How well do first-principles methods describe alpha-quartz-type GaAsO4?

C12: experiment: 21.1 GPa (single crystal, Brillouin spectroscopy) | calculated: vdW-DF2 22.9 GPa; optB86b-vdW 22.4 GPa; HSE06 hybrid DFT 18.3 GPa; DFT (PBE) 19.3 GPa; DFT (PBEsol) 20.3 GPa; DFT-LDA 24.7 GPa; r2SCAN meta-GGA 22.4 GPa; revTPSS 14.5 GPa; SCAN 23.3 GPa; rVV10 23.8 GPa; B3LYP 17.5 GPa; LAK 18.6 GPa; AM05 16.5 GPa; PBE0 18.2 GPa
C66: experiment: 19.1 GPa (by Brillouin spectroscopy, on a single crystal) | calculated: rev-vdW-DF2 15.8 GPa; DFT (PBEsol) 14.8 GPa; optB86b-vdW 15.6 GPa; vdW-DF2 16.5 GPa; AM05 17.4 GPa; B3LYP 19 GPa; PBE0 18.2 GPa; r2SCAN meta-GGA 16.4 GPa; revTPSS 15.5 GPa; HSE06 hybrid DFT 18.2 GPa; vdW-DF3-opt2 15.3 GPa; SCAN 15.8 GPa; PBE+D3 15.8 GPa; DFT-LDA 13.3 GPa
Heat capacity at 300 K: experiment: 118.26 J/(mol K) (heat capacity, 298 K) | calculated: r2SCAN meta-GGA 106.2 J/(K mol GaAsO4)
Formation energy: experiment: -240.6 kcal/mol, or -1.739 eV/atom (formation enthalpy, 298 K) | calculated: PBE0 -1.585 eV/atom; rVV10 -1.517 eV/atom; r2SCANh -1.67 eV/atom; MS2 -1.588 eV/atom; MACE-MPA-0 (machine-learned potential) -1.654 eV/atom; r2SCAN+rVV10 -1.685 eV/atom; BEEF-vdW -1.474 eV/atom; DFT (PBEsol) -1.531 eV/atom; DFT (PBE) -1.47 eV/atom; HSE06 hybrid DFT -1.579 eV/atom; r2SCAN meta-GGA -1.65 eV/atom; DFT-LDA -1.777 eV/atom; optB86b-vdW -1.572 eV/atom; B3LYP -1.602 eV/atom
C11: experiment: 59.32 GPa (single crystal, Brillouin spectroscopy); 59.3 GPa (by Brillouin spectroscopy, on a single crystal) | calculated: SCAN 54.8 GPa; DFT-LDA 51.3 GPa; r2SCAN meta-GGA 54.9 GPa; r2SCANh 55.4 GPa; MS2 54.8 GPa; vdW-DF3-opt2 53 GPa; rev-vdW-DF2 53.8 GPa; DFT (PBEsol) 49.9 GPa; optB86b-vdW 53.6 GPa; AM05 51.3 GPa; PBE0 54.6 GPa; DFT (PBE) 52.5 GPa; HSE06 hybrid DFT 54.7 GPa; revTPSS 45.5 GPa
C33: experiment: 103.5 GPa (single crystal, Brillouin spectroscopy) | calculated: r2SCAN meta-GGA 98.6 GPa; BEEF-vdW 89.6 GPa; DFT-LDA 102 GPa; revPBE 79.4 GPa; AM05 84.1 GPa; optB88-vdW 98.9 GPa; DFT (PBEsol) 90.4 GPa; PBE0 87.9 GPa; HSE06 hybrid DFT 87.7 GPa; PBE+D3 95.4 GPa; DFT (PBE) 84.1 GPa; vdW-DF2 87.2 GPa; r2SCAN0 97.9 GPa; r2SCAN+D3 105 GPa
Density: experiment: 4.2 g/cm³ (hexagonal) | calculated: DFT (PBEsol) 4.169 g/cm³; r2SCAN+rVV10 4.34 g/cm³; r2SCANh 4.21 g/cm³; r2SCAN meta-GGA 4.2 g/cm³
C44: experiment: 30.7 GPa (single crystal, Brillouin spectroscopy) | calculated: HSE06 hybrid DFT 30.9 GPa; vdW-DF2 25.4 GPa; DFT (PBE) 28.1 GPa; revPBE 30.1 GPa; LAK 25.5 GPa; revPBE+D3 27.6 GPa; rVV10 23.4 GPa; BEEF-vdW 30.7 GPa; HSEsol 29.3 GPa; r2SCAN meta-GGA 28.4 GPa; DFT-LDA 24.3 GPa; PBE+D3 26.9 GPa; PBE0 31 GPa; DFT (PBEsol) 26.1 GPa
Lattice constant c: experiment: 11.386 Å (experimental value quoted from Cambon et al.); 11.366 Å (293 K, diffraction); 11.375 Å (α-quartz structure, 173 K, diffraction) | calculated: PBE+D3 11.53 Å; r2SCAN+D3 11.4 Å; rev-vdW-DF2 11.52 Å; HSE06 hybrid DFT 11.49 Å; DFT (PBE) 11.63 Å; BLYP 11.74 Å; PBE0 11.49 Å; DFT (PBEsol) 11.49 Å; AM05 11.52 Å; vdW-DF2 11.75 Å; LAK 11.47 Å; DFT-LDA 11.3 Å; r2SCAN meta-GGA 11.44 Å; rVV10 11.57 Å
Volume: experiment: 13.61 Å³/atom (173 K, diffraction); 13.63 Å³/atom (293 K, diffraction) | calculated: DFT (PBE) 14.64 Å³/atom; HSEsol 13.76 Å³/atom; rev-vdW-DF2 13.8 Å³/atom; SevenNet-0 (machine-learned potential) 14.6 Å³/atom; B3LYP 14.81 Å³/atom; r2SCAN+D3 13.44 Å³/atom; DFT-LDA 13.03 Å³/atom; PET-MAD-S 1.6 (machine-learned potential) 13.75 Å³/atom; DFT (PBEsol) 13.83 Å³/atom; SCAN 13.61 Å³/atom; MS2 13.77 Å³/atom; HSE06 hybrid DFT 14.32 Å³/atom; vdW-DF-cx 13.65 Å³/atom; MACE-MPA-0 (machine-learned potential) 15.14 Å³/atom